DFT results

[RPBE] VNi12CuZn2 (111) (I4/mmm): adsorption energy of whole N2 in RPBE = -0.23 eV
[r²SCAN] Ca2SiO4 (Pbam): net moment = 0.00 μB/atom
[r2SCAN+rVV10] C12H17NO3S (P-1): elastic constant (C44) = 7.4 GPa, elastic constant (C55) = 7.0 GPa, elastic constant (C66) = 5.1 GPa, elastic constant (C14) = 0.5 GPa, elastic constant (C15) = 3.5 GPa, elastic constant (C16) = 1.5 GPa
[r2SCAN+U+rVV10] K3PbMn2Cl9 (P-3m1): distance to the next valence band of its spin = 0.33 eV
[r²SCAN] Ti4AlCO2 (P63/mmc): unscreened plasma energy of free electrons = 2.92 eV, least unscreened plasma energy over polarisations = 2.46 eV, lowest plasmon = 13.50 eV, plasmonic quality −ε1/ε2 at 633 nm = 0.18, sunlight absorbed by an opaque piece = 44 %, daylight through a 10 nm film = 29 %
[r2SCAN+U] Ag2Ni3Mn3FePt(AsO4)2(PO4)4 (C2): largest atomic moment = 4.26 μB, magnetisation = 0.00 T, lead of parallel spins over the best other order = -8 meV per magnetic atom
[r²SCAN] MgAuF6 (R-3): sizes of spin moments (with spin-orbit coupling, Au) = 0.41 μB, net spin moment (with spin-orbit coupling) = 0.98 μB per formula unit
[r2SCAN+rVV10] WS2 on MoSSe: binding energy = 17.8 meV/Å², spacing = 3.50 Å, interface dipole = 0.0284 eV
[rev-vdW-DF2] La2CI2 (P-3m1) (remark: doubtful: the gap is so narrow that the bands may be inverted): hole mass (harmonic mean over directions) = 1.615 m_e
[HSE06 with spin–orbit coupling] Si–Si1−xSnx (x = 0.125) heterointerface on Si(001): calculated first layer's gap = 1.123 eV, calculated second layer's gap = 0.600 eV
[r²SCAN] palmierite-type K2Sr(SO4)2: quadrupole coupling size (Sr) = 59.8 MHz, highest NQR line (Sr) = 9.97 MHz, field gradient Vzz (S) = -0.35 ×10²¹ V/m², field gradient's asymmetry (S) = 0.00, quadrupole coupling size (S) = 0.580 MHz, highest NQR line (S) = 0.290 MHz
[r2SCAN+rVV10] ordered BaTe0.5Se1.5 (Immm): shear modulus = 18.4 GPa, Young's modulus = 48.0 GPa, Poisson ratio = 0.30, density = 5.33 g/cm³, hydrostatic bulk modulus = 37.9 GPa, universal anisotropy index = 2.9
[r2SCAN, against HSE06's band edges] BeB2O4 (R-3), sodium interstitial: defect's donor level, below the conduction-band bottom = 1.90 eV, defect's acceptor level, above the valence-band top = 7.83 eV, defect's deepest level, from the nearer band edge = 1.90 eV
[HSE06] vlodavetsite (Ca2Al(SO4)2ClF2·4H2O), (001) face, top layer F, then 4 H, from the bulk band edges: surface electron affinity = 2.15 eV
[r2SCAN+rVV10] CaNb2O4(100)/GaAs(110) stack: shortest distance across = 2.59 Å
[r²SCAN] Gd3GaN (Pm-3m): electrons per atom (filled shells, Gd 5d) = 1.9, band centre from the Fermi level (filled shells, Gd 5d) = -2.26 eV, electrons per atom (filled shells, Gd 4f) = 7.0, band centre from the Fermi level (filled shells, Gd 4f) = -5.49 eV, electrons per atom (filled shells, Ga 4s) = 1.2, band centre from the Fermi level (filled shells, Ga 4s) = -6.10 eV
[HSE06] BaMnF5 (P212121): electronic permittivity = 2.45, refractive index = 1.57, birefringence = 0.030, reflectance below the gap = 0.049, electronic polarisability = 7.76 Å³ per formula unit
[r²SCAN] Tb3GaO6 (Cmc21) (remark: 4f levels left out): energy above hull = 0.0 meV/atom, density = 7.95 g/cm³
[r²SCAN] HfAuZn4 (11-20) (P6/mmm), 6.4 Å thin film: surface energy = 1.37 J/m2
[r²SCAN] Mg6MnS8 (Fm-3m), evaluated at temperature T = 600 K: lattice thermal conductivity = 3.1 W/(m K), isotopically pure lattice thermal conductivity = 3.1 W/(m K), lattice thermal conductivity in 100 nm grains = 2.6 W/(m K), lattice thermal diffusivity = 1.4 mm²/s, isochoric heat capacity = 2.20 MJ/(m³ K), heat capacity weighted anharmonic linewidth percent of frequency = 3.3
[r²SCAN] Ca8Ga3 (P-1): net moment = 0.00 μB/atom
[PBEsol] Cd4Hg3S6Se (R3m), at 2 GPa: lowest optical phonon at the zone centre (negative if imaginary) = 14.31 cm⁻¹
[r2SCAN0] orthorhombic perovskite SrHfO3 (Pnma): calculated least direct gap = 7.03 eV, density = 7.73 g/cm³, energy above competing phases = -50 meV/atom; vs experimental value: density 7.6 g/cm³ (orthorhombic perovskite); SrHfO3 (Pnma): band gap 6.1 eV (film, spectroscopic ellipsometry)
[r2SCAN+rVV10 shifted to the HSE06 gap] CuCd3Cl8 (C2/m): refractive index at long wavelengths = 1.84, electronic permittivity = 3.38, refractive index at 589 nm = 1.88, birefringence at long wavelengths = 0.076, birefringence at 589 nm = 0.087, onset of direct absorption at 1 per μm = 3.02 eV